Simulation summary

compound & space group & lab value & method & result \\
\hline
AlB2-type uranium disilicide (USi2) & - & density 9.25 g/cm³ (β, hexagonal, X-ray density); USi2 (I41/amd): formation enthalpy -131 kJ/mol, or -0.451 eV/atom (direct-reaction calorimetry) & r2SCAN & energy above hull 0.0 meV/atom; cohesive energy 5.36 eV/atom; states at Fermi level 0.69 per eV per atom; unenhanced Sommerfeld coefficient 4.89 mJ/(mol K²); density 8.77 g/cm³; formation energy with spin-orbit coupling -0.444 eV/atom \\
AgBiSe3 & Cmcm & - & r2SCAN+rVV10 & energy above hull 104 meV/atom; cohesive energy 2.93 eV/atom; states at Fermi level 0.07 per eV per atom; unenhanced Sommerfeld coefficient 0.80 mJ/(mol K²); density 7.25 g/cm³; formation energy with spin-orbit coupling -0.126 eV/atom \\
HgIn2Bi & Fm-3m & - & r2SCAN+rVV10 & energy above hull 33 meV/atom; cohesive energy 2.15 eV/atom; states at Fermi level 0.30 per eV per atom; unenhanced Sommerfeld coefficient 2.84 mJ/(mol K²); density 9.60 g/cm³; formation energy with spin-orbit coupling 0.005 eV/atom \\
Sr3Ag2Zn2 & C2/m & - & r2SCAN & energy above hull 23 meV/atom; cohesive energy 2.26 eV/atom; states at Fermi level 0.65 per eV per atom; unenhanced Sommerfeld coefficient 10.71 mJ/(mol K²); density 4.94 g/cm³ \\
WCo & Pmma & - & PBEsol+DMFT & electronic heat capacity coefficient γ 4.764 mJ/(mol K²) \\
RhSnTe & P2_1/c & - & r2SCAN & vibrational entropy (50 K) 11.1 J/(mol K); vibrational entropy (100 K) 37.8 J/(mol K); vibrational entropy (200 K) 80.1 J/(mol K); vibrational entropy (298 K) 108.0 J/(mol K); vibrational entropy (600 K) 159.0 J/(mol K); vibrational entropy (1000 K) 197.1 J/(mol K) \\
CaMgHgPb & F-43m & - & r2SCAN & cohesive energy 2.22 eV/atom; states at Fermi level 0.07 per eV per atom; unenhanced Sommerfeld coefficient 0.64 mJ/(mol K²); density 7.67 g/cm³; formation energy with spin-orbit coupling -0.487 eV/atom \\
SrAgIn & Imm2 & - & r2SCAN & energy above hull 0.0 meV/atom; cohesive energy 2.81 eV/atom; states at Fermi level 0.50 per eV per atom; unenhanced Sommerfeld coefficient 3.54 mJ/(mol K²); density 6.23 g/cm³ \\
AuGeSi & Pmm2 & - & r2SCAN & energy above hull 84 meV/atom; cohesive energy 3.91 eV/atom; states at Fermi level 0.17 per eV per atom; unenhanced Sommerfeld coefficient 1.17 mJ/(mol K²); density 7.28 g/cm³; formation energy with spin-orbit coupling 0.076 eV/atom \\
U3Ni3Sn4 & I-43d & Sommerfeld coefficient 276 mJ/(mol K²) (Y3Au3Sb4 type) & r2SCAN & energy above hull 0.0 meV/atom; cohesive energy 4.70 eV/atom; states at Fermi level 0.95 per eV per atom; unenhanced Sommerfeld coefficient 22.5 mJ/(mol K²); density 10.78 g/cm³; formation energy with spin-orbit coupling -0.372 eV/atom \\
α-magnesium orthogermanate (Mg2GeO4) & - & - & r2SCAN & isochoric heat capacity (50 K) 9.8 J/(mol K); isochoric heat capacity (100 K) 39.9 J/(mol K); isochoric heat capacity (200 K) 95.2 J/(mol K); isochoric heat capacity (298 K) 126.0 J/(mol K); isochoric heat capacity (600 K) 158.9 J/(mol K); isochoric heat capacity (1000 K) 168.7 J/(mol K) \\
HfZr2IrAg2Al3 & Amm2 & - & r2SCAN & energy above hull 75 meV/atom; cohesive energy 5.12 eV/atom; states at Fermi level 0.64 per eV per atom; unenhanced Sommerfeld coefficient 13.59 mJ/(mol K²); density 8.64 g/cm³; formation energy with spin-orbit coupling -0.525 eV/atom \\